Ti2Rh6B in Fm-3m; r2SCAN+D3(BJ); cell volume per atom: 13.2 Å³ per atom
Sr2BiAs2 in P4/mbm; r2SCAN+rVV10; cell volume per atom: 28.4 Å³ per atom
NaMg2NpO6 in R3; r²SCAN; cell volume per atom: 12.1 Å³ per atom
Mo2TiTe6 in C2/m; rev-vdW-DF2; cell volume per atom: 26.1 Å³ per atom
SrBe2P2 in P-3m1; r²SCAN; cell volume per atom: 17.5 Å³ per atom
HfPtCuSi2 in I-4m2; r²SCAN; cell volume per atom: 14.9 Å³ per atom
Ba2MnPaS5 in Cmc2_1; r2SCAN+rVV10; cell volume per atom: 26.5 Å³ per atom
Y3Fe2Si3 in Cmcm; r²SCAN; cell volume per atom: 18.9 Å³ per atom
CaHf2Ir2 in I4/mmm; optB88-vdW; cell volume per atom: 22.1 Å³ per atom
wurtzite cadmium selenide, uniaxial strain ∥ [1-100]: -2.4%; optB88-vdW; cell volume per atom: 29.8 Å³ per atom [experimental value: unstrained CdSe (P63mc): volume = 28.05 Å³/atom (diffraction)]
ordered In0.5Al0.5Te in I4/mcm; PET-OMat-S (machine-learned potential); cell volume per atom: 31.8 Å³ per atom
Ta2NbIrNi2 in I4mm; GGA-PBEsol; cell volume per atom: 14.5 Å³ per atom